Computed values

| Formula | Space group | System | Functional | Result | observed |
|---|---|---|---|---|---|
| Li3N | Pm-3m | - | B1WC | calculated E_gap 1.75 eV | Li3N (hexagonal alpha-Li3N, P6/mmm): band gap = 2.18 eV (single crystal, optical measurement) |
| TbTlSe2 | R-3m | n-type conduction | r2SCAN+SOC | 900 K Seebeck coefficient when doped to 1e+18 carriers per cubic centimeter -792 uV/K; 900 K Seebeck coefficient when doped to 1e+19 carriers per cubic centimeter -596 uV/K; 900 K Seebeck coefficient when doped to 1e+20 carriers per cubic centimeter -398 uV/K; 900 K Seebeck coefficient when doped to 1e+21 carriers per cubic centimeter -207 uV/K | - |
| monoclinic HfO2(11-1)/orthorhombic Ag2GeS3(110) interface, coincidence cell 2 | - | - | r2SCAN+rVV10 | work of interfacial separation 0.959 J m-2; shortest interatomic distance across the interface 1.80 angstrom; interface dipole potential -0.520 eV | - |
| Pb2Ba3Cl10 | R-3m | - | r2SCAN+rVV10 | formation energy relative to the convex hull 27 meV atom⁻¹; cohesive energy Ec 4.11 eV/atom; density 4.28 g/cm³; formation enthalpy with spin-orbit coupling -2.332 eV/atom | - |
| CrInO4(001) surface | Cmcm | top layer half a layer of In, then O, from the bulk band edges | r2SCAN+U | surface electron affinity (EA) 5.33 eV | - |
| Sn2Hf6Si | P-62m | - | r²SCAN | N_5d(EF) of Hf in states/(eV·Hf atom) 0.43; N_5s(EF) of Sn in states/(eV·Sn atom) 0.004; N_5p(EF) of Sn in states/(eV·Sn atom) 0.10; N_3p(EF) of Si in states/(eV·Si atom) 0.029 | - |
| IrBa2N2 | I4/mmm | - | r²SCAN | ωp 2.08 eV; Fermi velocity vF (rms) 2.56 ×10⁵ m/s; ρ0λ product 32.8 ×10⁻¹⁶ Ω m²; ħω_p,min 2.02 eV; maximum plasma frequency 2.11 eV; product of resistivity and electron mean free path along the most favourable axis 31.8 ×10⁻¹⁶ Ω m² | - |
| Ca4Sr3Ba4 | C2/m | - | r²SCAN | elastic stiffness constant C11 26.9 GPa; elastic stiffness constant C12 7.2 GPa; elastic stiffness constant C13 1.2 GPa; elastic stiffness constant C22 24.7 GPa; elastic stiffness constant C23 3.7 GPa; elastic stiffness constant C33 26.3 GPa | - |